The ionization potential is 10.36 eV for sulfur, 5.97 eV for americium, 6.77 eV for chromium, 15.76 eV for argon, 10.44 eV for mercury, 13.60 eV for hydrogen, 6.19 eV for uranium, 6.76 eV for niobium, 5.69 eV for strontium and 9.32 eV for astatine.